Simulation summary

At the DFT-r2SCAN level, LiMnPtGe in F-43m shows a volume of 14 Å³ per atom.

According to DFT-r2SCAN, ordered Ba0.5Sr0.25Ca0.25 in Fm-3m has a volume of 58 Å³ per atom.

According to r²SCAN+rVV10, NH3OF4 in R3 has a volume of 14 Å³ per atom.

According to r²SCAN+rVV10, KGaGe2Se6 in P1 has a volume of 27 Å³ per atom.

At the PW91 level, SrGaGeH in P3m1 shows a volume of 20 Å³ per atom.

At the DFT (LDA) level, YCo2Ge2 in I4/mmm shows a volume of 15 Å³ per atom.

According to DFT-r2SCAN, PdAl2 in Fm-3m has a volume of 17 Å³ per atom.

According to DFT-r2SCAN, Ta2W3Os4 in I4/mmm has a volume of 16 Å³ per atom.

According to r²SCAN+rVV10, KZr2TeS3 in I4/mmm has a volume of 26 Å³ per atom.

According to WC, fluorite CdF2 (at 10 gigapascals) has a volume of 12 Å³ per atom. As measured, CdF2 (Fm-3m) at ambient pressure has a volume of 13.03 Å³/atom (diffraction).

According to r²SCAN+U, Rb2KCoF6 in Immm has a volume of 17 Å³ per atom.

At the PBE0 level, bastnäsite-(Y) (Y(CO3)F) shows a volume of 10 Å³ per atom.

According to PET-OMat-S (machine-learned potential), BGa2AlN4 in P-42m has a volume of 10 Å³ per atom.

According to DFT-r2SCAN, Li2CaGe in Fm-3m has a volume of 18 Å³ per atom.

At the DFT-PBE level, BeSiN2 in P3m1 shows a volume of 8 Å³ per atom. Experiment gives BeSiN2 (Pna21) a volume of 8.36 Å³/atom (diffraction).

According to AM05, HfOs in Pm-3m has a volume of 17 Å³ per atom. As measured, it has a volume of 16.99 Å³/atom (diffraction).

At the DFT-r2SCAN level, La2Co17 in R-3m shows a volume of 13 Å³ per atom.

According to DFT-r2SCAN, Zr2H in Pn-3m has a volume of 17 Å³ per atom.

At the DFT-r2SCAN level, chalcopyrite CuInTe2 shows a volume of 30 Å³ per atom. When CuInTe2 (I-42d) is measured, the volume is 29.33 Å³/atom (diffraction).

At the r²SCAN+rVV10 level, Li2B4O7 in I4_1cd shows a volume of 9 Å³ per atom. Experimentally, Li2B4O7 (I41cd) has a volume of 8.85 Å³/atom (diffraction).

At the MACE-MPA-0 (machine-learned potential) level, cinnabar-type CdTe in P3_121 shows a volume of 32 Å³ per atom. As measured, CdTe (F-43m) has a volume of 34.01 Å³/atom (diffraction).

At the r²SCAN+rVV10 level, KCu3S3 in C2/m shows a volume of 20 Å³ per atom.

At the DFT-r2SCAN level, KLiO in P63/mmc shows a volume of 14 Å³ per atom.

At the DFT-PBE level, PbSb2O6-type CaSb2O6 in P-31m shows a volume of 14 Å³ per atom. When it is measured, the volume is 13.27 Å³/atom (294 K, diffraction).

According to r²SCAN+rVV10, MnNiGaSb in P3m1 has a volume of 17 Å³ per atom.

At the DFT-r2SCAN level, MnAuTe4 in P2/m shows a volume of 29 Å³ per atom.

At the DFT-PBE level, TiNbMoAl in F-43m shows a volume of 16 Å³ per atom.

At the r²SCAN+rVV10 level, MoO3 in Pc shows a volume of 13 Å³ per atom. In experiments on MoO3 (Pnma), the volume is 12.69 Å³/atom (diffraction).

According to PET-OMAD-S (machine-learned potential), MgCdSe2 in P3m1 has a volume of 27 Å³ per atom.

At the DFT-r2SCAN level, YZr2N3 in I4/mmm shows a volume of 13 Å³ per atom.

At the DFT-r2SCAN level, stillwellite-type BaBPO5 shows a volume of 13 Å³ per atom. As measured, it has a volume of 12.77 Å³/atom (diffraction).

According to DFT-PBE, body-centered cubic V has a volume of 14 Å³ per atom. Experimentally, it has a volume of 13.86 Å³/atom (diffraction).